DFT results

La₅Sn₂Si (space group No. 55) by r2SCAN -> energy above the convex hull 19 meV/atom, cohesive energy 4.64 eV atom⁻¹, DOS at EF 0.54 per eV per atom, Sommerfeld constant without mass enhancement 10.16 mJ/(mol K²), crystallographic density Dx 5.98 g cm⁻³, spin-orbit-corrected formation energy per atom -0.791 eV atom⁻¹
ZrGa (space group No. 141) by r2SCAN -> energy above the convex hull 0.0 meV/atom, cohesive energy 4.99 eV atom⁻¹, DOS at EF 0.47 per eV per atom, Sommerfeld constant without mass enhancement 2.22 mJ/(mol K²), crystallographic density Dx 6.96 g cm⁻³
Ca₄YAg₅ (space group No. 123) by r2SCAN -> energy above the convex hull 25 meV/atom, cohesive energy 2.97 eV atom⁻¹, DOS at EF 0.79 per eV per atom, Sommerfeld constant without mass enhancement 18.5 mJ/(mol K²), crystallographic density Dx 5.28 g cm⁻³
Mg2ZnBi2 (space group P3m1) by r²SCAN+rVV10 -> energy above the convex hull 49 meV/atom, cohesive energy 2.24 eV atom⁻¹, DOS at EF 0.10 per eV per atom, Sommerfeld constant without mass enhancement 1.25 mJ/(mol K²), crystallographic density Dx 6.76 g cm⁻³, spin-orbit-corrected formation energy per atom -0.141 eV atom⁻¹
CaRh₂P₂ (space group No. 164) by r2SCAN -> energy above the convex hull 49 meV/atom, cohesive energy 5.00 eV atom⁻¹, DOS at EF 0.53 per eV per atom, Sommerfeld constant without mass enhancement 6.25 mJ/(mol K²), crystallographic density Dx 5.81 g cm⁻³; vs expt.: CaRh2P2 (I4/mmm): Sommerfeld coefficient 10.7 mJ/(mol K²) (by heat capacity, on single crystals)
Sn4Te3Se (space group Cmmm) by r²SCAN+rVV10 -> energy above the convex hull 23 meV/atom, cohesive energy 3.32 eV atom⁻¹, DOS at EF 0.011 per eV per atom, Sommerfeld constant without mass enhancement 0.24 mJ/(mol K²), crystallographic density Dx 6.38 g cm⁻³, spin-orbit-corrected formation energy per atom -0.297 eV atom⁻¹
Ta₅Mo₄Fe (space group No. 123) by r2SCAN -> energy above the convex hull 19 meV/atom, cohesive energy 6.86 eV atom⁻¹, DOS at EF 0.54 per eV per atom, Sommerfeld constant without mass enhancement 12.7 mJ/(mol K²), crystallographic density Dx 13.75 g cm⁻³, spin-orbit-corrected formation energy per atom -0.168 eV atom⁻¹
Zr₂V₄Ge₃C₃ (space group No. 15) by r2SCAN -> energy above the convex hull 46 meV/atom, cohesive energy 6.02 eV atom⁻¹, DOS at EF 0.61 per eV per atom, Sommerfeld constant without mass enhancement 17.3 mJ/(mol K²), crystallographic density Dx 6.74 g cm⁻³
La₇Y₂ (space group No. 162) by r2SCAN -> energy above the convex hull 17 meV/atom, cohesive energy 3.96 eV atom⁻¹, DOS at EF 1.16 per eV per atom, Sommerfeld constant without mass enhancement 24.66 mJ/(mol K²), crystallographic density Dx 5.66 g cm⁻³
PdPS (space group No. 29) by r2SCAN -> energy above the convex hull 90 meV/atom, cohesive energy 3.90 eV atom⁻¹, DOS at EF 0.55 per eV per atom, Sommerfeld constant without mass enhancement 3.87 mJ/(mol K²), crystallographic density Dx 5.60 g cm⁻³; vs expt.: PdPS (PdPS type, Pbcn): density 5.23 g/cm³ (298 K, X-ray density)
BaIn₂Sn₂ (space group No. 139) by r2SCAN -> energy above the convex hull 55 meV/atom, cohesive energy 3.08 eV atom⁻¹, DOS at EF 0.41 per eV per atom, Sommerfeld constant without mass enhancement 4.85 mJ/(mol K²), crystallographic density Dx 6.26 g cm⁻³, spin-orbit-corrected formation energy per atom -0.412 eV atom⁻¹
BaYMg₁₇ (space group No. 160) by r2SCAN -> energy above the convex hull 15 meV/atom, cohesive energy 1.90 eV atom⁻¹, DOS at EF 0.48 per eV per atom, Sommerfeld constant without mass enhancement 21.3 mJ/(mol K²), crystallographic density Dx 2.22 g cm⁻³
Sr₂ScRh₄As₃ (space group No. 115) by r2SCAN -> energy above the convex hull 57 meV/atom, cohesive energy 4.73 eV atom⁻¹, DOS at EF 0.39 per eV per atom, Sommerfeld constant without mass enhancement 9.1 mJ/(mol K²), crystallographic density Dx 7.50 g cm⁻³
Mo₃Cr₂MnB₄ (space group No. 38) by r2SCAN -> energy above the convex hull 59 meV/atom, cohesive energy 5.57 eV atom⁻¹, DOS at EF 0.44 per eV per atom, Sommerfeld constant without mass enhancement 10.5 mJ/(mol K²), crystallographic density Dx 7.95 g cm⁻³
Ti₄Rh₂N (space group No. 227) by r2SCAN -> energy above the convex hull 10 meV/atom, cohesive energy 6.00 eV atom⁻¹, DOS at EF 1.03 per eV per atom, Sommerfeld constant without mass enhancement 17.08 mJ/(mol K²), crystallographic density Dx 7.09 g cm⁻³
ordered Ba₀.₅Ca₀.₅ZnIn (space group No. 164) by r2SCAN -> energy above the convex hull 15 meV/atom, cohesive energy 2.45 eV atom⁻¹, DOS at EF 0.36 per eV per atom, Sommerfeld constant without mass enhancement 2.55 mJ/(mol K²), crystallographic density Dx 5.45 g cm⁻³